DFT results

Within GFN1-xTB (tight binding), ordered Al0.5Ga0.5P (P-4m2) is found to have a mean atomic volume of 22 A^3/atom.
CsNaCdTe2 (I-4m2) was studied in r²SCAN+rVV10, where its mean atomic volume equals 36 A^3/atom.
Na2PbSnF6 (R3) was studied in r²SCAN, where its mean atomic volume equals 16 A^3/atom.
Within PET-OMAD-S (machine-learned potential), Li2O (Fm-3m) (-2% biaxial strain in the (001) plane) is found to have a mean atomic volume of 8 A^3/atom. As measured, unstrained Li2O (Fm-3m) has a volume of 8.23 Å³/atom (diffraction).